Simulation summary

We ran r²SCAN+rVV10 on MgAuBi in F-43m and found that its Re(ε) at 633 nm is 10 and its imaginary dielectric function ε_2(633 nm) is 15.

We ran HSE on Nb₅W₂ in R-3m and found that its calculated band gap E_g is 0.00 eV.

We ran r²SCAN on Dy₃Rh₃Ga₈ in Immm and found that its single-crystal elastic constant C44 is 51.6 GPa, its single-crystal elastic constant C55 is 76.9 GPa and its single-crystal elastic constant C66 is 56.8 GPa.

We ran r²SCAN+rVV10 on Ag₃TaBr₂Cl₆ in C2/m and found that its mean energy of the filled chlorine 3p states measured from the valence band edge is -3.53 eV.

When YMg₂MnH₈ in P-3m1 is calculated with r²SCAN, the conduction-band effective mass is 0.66 m_0.

When Hf₃InB in Pm-3m is calculated with r²SCAN, the 400–700 nm absorption cross section per volume of a sphere in water in the small-particle limit is 6.6 μm²/μm³ and the 700–1350 nm absorption cross section per volume of a sphere in water in the small-particle limit is 2.5 μm²/μm³.

We ran phonons at Γ and the response to a field (r²SCAN+rVV10) on Cu₂BeSiTe₄ in I-4 (temperature: 600, bands: hse06, carriers: holes, doping: 19) and found that its AMSET input static dielectric constant ε_0 is 11.5 and its effective polar phonon energy is 38 meV.

We ran r²SCAN on the (101) surface of BiAsO4 in I41/a and found that its surface energy per unit area is 0.56 J m⁻².

We ran r²SCAN on ordered YMg₀.₇₅Zn₀.₂₅ in P4/mmm and found that its number of electrons in occupied 4d states per Y atom is 2.5, its Y 4d-band center vs. E_F (occupied states) is -1.20 eV, its number of electrons in occupied 3d states per Zn atom is 9.9 and its Zn 3d-band center vs. E_F (occupied states) is -7.07 eV.

We ran r²SCAN on Ca₃Ni₂P₃ in Cmcm and found that its bulk modulus is 80 GPa.

When ordered K₁.₅Na₀.₅Se in Ibam is calculated with r²SCAN+rVV10, the E_above_hull is 41 meV atom⁻¹, the cohesive energy is 2.81 eV atom⁻¹ and the mass density is 2.58 g/cm3.

When BaRhF₆ in R-3 is calculated with r²SCAN, the E_above_hull is 0.0 meV atom⁻¹, the cohesive energy is 4.35 eV atom⁻¹ and the mass density is 5.20 g/cm3.

When As_O in Ba₃NiN₂O in P4/mmm (1/4 substitution) is calculated with PBEsol+DMFT, the largest long-lived d-shell local moment in the paramagnetic state is 0.430 μB and the largest instantaneous d-electron local moment is 1.094 μB.

When EuCd₂P₂ in P-3m1 is calculated with DFT-LDA, the calculated band gap E_g is 0.00 eV. Experiment gives EuCd2P2 (P-3m1) a band gap of 1.23 eV (4 K, infrared transmission edge).

We ran r²SCAN + SOC on GaNb₃(PO₄)₆ in R3 and found that its energy separation of the spin-split valence bands is 8 meV, its α (VB spin splitting) is 0.12 eV Å, its spin splitting Δ_CB is 0.00 meV and its k-linear conduction-band spin-splitting coefficient is 0.05 eV Å.

We ran r²SCAN+U on NaTi(HPO₄)(PO₄) in Pc and found that its cell volume per atom is 11.1 Å^3/atom.

When interstitial Fe (Feᵢ) diffusion in corundum Al₂O₃ (q = +2) is calculated with RPA+ on HSE06's orbitals (remark: At the highest saddle the closed shell isn't the lowest electronic state; If the spin changes on the way, to 4 unpaired electrons, the barrier in r2SCAN could be as low as 3.06 eV; If the spin changes on the way, to 4 unpaired electrons, the barrier in HSE06 could be as low as 2.54 eV; If the spin changes on the way, to 2 unpaired electrons, the barrier in r2SCAN in the smaller cell could be as low as 3.61 eV; The program warned of excitonic_instability; this method missed its lab check), the diffusion barrier along [0 0 1] is 4.63 eV.

We ran DFT-LDA on Li2TiF6 in P-31m (remark: doubtful: it includes the strain energy of another functional's geometry) and found that its E_f is -3.44 eV atom⁻¹.

When La₁₂Ru₂Pt₅ in C2/m is calculated with r²SCAN, the main component V_zz of the EFG tensor at Ru is -8.17 ×10²¹ V/m², the η_Q(Ru) is 0.70, the Ru quadrupolar coupling constant C_Q (absolute value) is 90.9 MHz and the Ru NQR frequency ν_NQR (highest line) is 25.3 MHz.

We ran r²SCAN+rVV10 on EuY₂Se₄ in Pnma and found that its modulus of elasticity in shear is 29.0 GPa, its Young's modulus of elasticity is 73.9 GPa, its negative ratio of transverse to axial strain is 0.28, its mass density is 5.68 g/cm3, its B is 53.7 GPa and its universal elastic anisotropy index is 0.32.

We ran r²SCAN on K₂Al(SO₄)F₃ in Pbcn and found that its E_above_hull is 0.0 meV atom⁻¹, its cohesive energy is 4.75 eV atom⁻¹ and its mass density is 2.77 g/cm3.

When ScAg₂In₄ in P4/mmm is calculated with r²SCAN, the bulk modulus is 71 GPa.

When Cs₂MgTe₂ in Ibam is calculated with r²SCAN+rVV10, the conduction-band effective mass is 0.26 m_0.

When CaAsP in C2 is calculated with r²SCAN, the single-crystal elastic constant C44 is 35.8 GPa, the single-crystal elastic constant C55 is 33.9 GPa, the single-crystal elastic constant C66 is 35.1 GPa, the single-crystal elastic constant C15 is 0.1 GPa, the single-crystal elastic constant C25 is -7.6 GPa and the single-crystal elastic constant C35 is -11.8 GPa.

When Sc2Ga2S in R-3m is calculated with r²SCAN, the cell volume per atom is 20.2 Å^3/atom.

When Zr₃Ge in I-4 is calculated with r²SCAN, the single-crystal elastic constant C11 is 193 GPa, the single-crystal elastic constant C12 is 82.7 GPa, the single-crystal elastic constant C13 is 67.1 GPa, the single-crystal elastic constant C33 is 205 GPa, the single-crystal elastic constant C44 is 54.1 GPa and the single-crystal elastic constant C66 is 57.3 GPa.

When V_Se in SrIn₂Se₄ in Fddd (32h site at (0.0, 0.09, 0.5)) is calculated with r²SCAN+rVV10 with HSE06 band edges (remark: further charges may be stable), the ZPL (h⁺ capture at q = +1) is 1.40 eV, the Franck-Condon shift d_FC for capture of a hole by a center of charge +1 is 1.23 eV, the mean energy of the phonons coupled to hole capture by a centre of charge +1 is 9 meV, the lower limit of the Huang-Rhys parameter for hole capture at q = +1 is 131.6 and the classical energy barrier for hole capture by multiphonon emission at charge +1 is 0.01 eV.

When MgCd2ZnO4 in Amm2 is calculated with PET-OMat-S (machine-learned potential), the lowest zone-centre optic mode frequency (negative when imaginary) is 60.18 cm-1, the Tr(κ_L)/3 at room temperature is 16.62 W/(m·K) and the direction-averaged lattice contribution to the thermal conductivity at room temperature with every element isotopically pure is 17.57 W/(m·K).

We ran r²SCAN+rVV10 on Y₈PTe₄S₃ in R-3m and found that its interband ε_2 at 3 eV is 4.6 and its interband ε_2 at 5 eV is 8.1.

When a (11-20) slab of HfN in P6₃/mmc (film thickness 7.9 Å) is calculated with GGA-PBEsol, the surface energy per unit area is 2.82 J m⁻².

We ran HSE06 + SOC on electrons in Sr₂SnF₈ in C2/m and found that its maximum power factor per unit relaxation time (PF/τ) at room temperature is 3.5 ×10¹⁰ W/(m K² s), its maximum power factor per unit relaxation time (PF/τ) at 600 K is 9.5 ×10¹⁰ W/(m K² s) and its maximum power factor per unit relaxation time (PF/τ) at 900 K is 16 ×10¹⁰ W/(m K² s).

We ran r²SCAN+rVV10 on NaLaSn₂Se₄ in P2/m and found that its conduction-band effective mass is 0.61 m_0.